Calculated properties

formula & symmetry & system & theory & remark & result & experiment \\
\hline
LaZn2GaGe & Imm2 & - & r2SCAN & metallic, and in good metals electrons carry most of the heat & electronic contribution to the thermal conductivity at 300 K (Wiedemann–Franz law) 20 W/m·K; B/G 1.90; longitudinal sound velocity vL 4.37 km s⁻¹; vt 2.43 km s⁻¹; average sound velocity 2.71 km s⁻¹; TD 299 K; minimum lattice thermal conductivity 0.71 W/m·K & - \\
In3AlP4 & P-43m, No. 215 & - & r2SCAN & - & frequency of the highest polar LO mode 418 1/cm & - \\
Cs4TlPb3F12 & Im-3m, No. 229 & - & r2SCAN & - & mean atomic volume 22.2 Å³/atom & - \\
MgHg2S3 & Cmc21, No. 36 & Al_Mg & r²SCAN+rVV10 with HSE06 band edges & - & (+/0) donor level above the valence band 1.74 eV; (+/0) donor level below the conduction band 0.01 eV & - \\
LaYO3 & C2 & - & r2SCAN & - & electronic contribution to the dielectric constant 3.90; ε0 − ε∞ 11.4; n 1.98; refractive index anisotropy (Δn) 0.005; below-bandgap Fresnel reflectance 0.108; high-frequency polarizability α∞ 9.76 Å³ per formula unit & - \\
Cd2Ge2As3P & C2, No. 5 & O_P, in the growth that favours it most & r²SCAN+rVV10 with HSE06 band edges & - & E_form at the VBM (q = +1) 1.47 eV; E_form at the VBM (q = 0) 2.19 eV; E_form at the VBM (q = -1) 2.49 eV & - \\
Cu2B2SSe3 & C2, No. 5 & C2 order with 42% unlike pairs & MACE-MPA-0+D3(BJ) (machine-learned potential) & - & Voigt–Reuss–Hill shear modulus 36.40 GPa; polycrystalline Young's modulus (Hill) 97.35 GPa; highest Γ-point phonon frequency of the simulation cell 556.9 1/cm; relative energy taking the C2 atomic ordering with 50% unlike-species pairs as zero 6.922 meV per atom; isotropic Poisson ratio (VRH) 0.337; vL (polycrystal) 5.263 km s⁻¹ & - \\
CoSnO3 & R3c, No. 161 & at 600 K & r²SCAN+U & - & size of cubic forces relative to harmonic forces in per cent for classical thermal motion 21; percentage contribution of four-phonon processes to the scattering of heat-carrying phonons 9; Wigner coherence term as a percentage of total κL 8 & - \\
ZrZn11Ga & C2/m, No. 12 & - & r2SCAN & - & ε2^inter(3 eV) 29; ε2^inter(5 eV) 5.1 & - \\
PbInTeI & Pmm2, No. 25 & - & r²SCAN+rVV10 & - & bulk modulus B 21 GPa & - \\
KZn2(BO3)Cl2 & R32, No. 155 & - & r2SCAN & - & highest thickness-shear piezoelectric coupling K² 1.5 %; largest thin-film piezoelectric coefficient e31,f 0.18 C m⁻²; maximum harvesting FOM (e31,f)²/(ε_0ε_r) 0.83 GPa & - \\
UMoO6 & P21/c, No. 14 & - & r2SCAN & - & C46 -1.0 GPa & - \\
La3Ir2Ga4 & C2/m, No. 12 & - & r2SCAN & - & Fermi-level DOS projected onto La 5d orbitals (per eV per La atom) 0.56; Fermi-level DOS projected onto La 4f orbitals (per eV per La atom) 0.10; Fermi-level DOS projected onto Ir 5d orbitals (per eV per Ir atom) 0.50; Fermi-level DOS projected onto Ga 4s orbitals (per eV per Ga atom) 0.046; Fermi-level DOS projected onto Ga 4p orbitals (per eV per Ga atom) 0.51 & - \\
CrTaO4 & P-421m, No. 113 & - & r²SCAN+U & - & theoretical minimum vertical gap between the valence and conduction bands 2.81 eV; theoretical SOC-corrected band gap 2.72 eV & CrTaO4 (alloy, P42/mnm): band gap = 2.82 eV (UV-vis diffuse reflectance) \\
monoclinic ZrO2 & P21/c & Ti on Zr's site next to interstitial F & HSE06 & Ti_Zr–F_i(+1) can rearrange into a lower defect; Ti_Zr–F_i(+1) is lower with its parts further apart; the host may rearrange around Ti_Zr–F_i(+1); a lower state of Ti_Zr–F_i(+1) may be missing; Ti_Zr–F_i can rearrange into a lower defect; the host may rearrange around Ti_Zr(+2); F_i(+1) can rearrange into a lower defect; F_i can rearrange into a lower defect & association energy (positive = bound) for Fermi level at the host's own trapped hole's level -0.10 eV & - \\
LaTa3O9 & C2/m, No. 12 & Cl_O, site 4i at 0.32 0 0.0 & r²SCAN with HSE06 band edges & - & (+/0) donor level above the valence band 3.79 eV; (+/0) donor level below the conduction band 0.00 eV & - \\
Ag2Cu2TeO6 & C2/m, No. 12 & at 600 K & r2SCAN & - & frequency at 50% cumulative lattice thermal conductivity 76 1/cm; frequency at 90% cumulative lattice thermal conductivity 225 1/cm & - \\
K2SrF4 & Pbam, No. 55 & - & r2SCAN & - & n(K 3p) per atom summed over filled states 6.0; K 3p-band center vs. VBM (occupied states) -9.57 eV; n(F 2p) per atom summed over filled states 5.8; F 2p-band center vs. VBM (occupied states) -0.61 eV & - \\
La4Ni2In5 & P2/m & - & r2SCAN & - & R at λ = 450 nm 51 %; R at λ = 550 nm 55 %; R at λ = 633 nm 58 %; R at λ = 650 nm 59 % & - \\
HfRu2TiN2 & Pm & - & SevenNet-l3i5 (machine-learned potential) & - & bulk modulus B 234 GPa & - \\
cubic Laves phase TiCo2 & - & - & SevenNet-0 (machine-learned potential) & - & ΔHf -0.36 eV/atom & - \\
NaIF6 & R-3 & - & r²SCAN with spin–orbit coupling & - & r2SCAN gap with SOC 4.12 eV & - \\
CsCl2 & I4/mmm, No. 139 & - & r²SCAN+rVV10 & - & Bader volume averaged over Cs sites 38.1 Å³; Bader volume averaged over Cl sites 32.9 Å³ & - \\
Mo2SbS2 & P21/m, No. 11 & - & r2SCAN & - & Fermi-level DOS projected onto Mo 4d orbitals (per eV per Mo atom) 0.71; Fermi-level DOS projected onto Sb 5s orbitals (per eV per Sb atom) 0.011; Fermi-level DOS projected onto Sb 5p orbitals (per eV per Sb atom) 0.12; Fermi-level DOS projected onto S 3p orbitals (per eV per S atom) 0.080 & - \\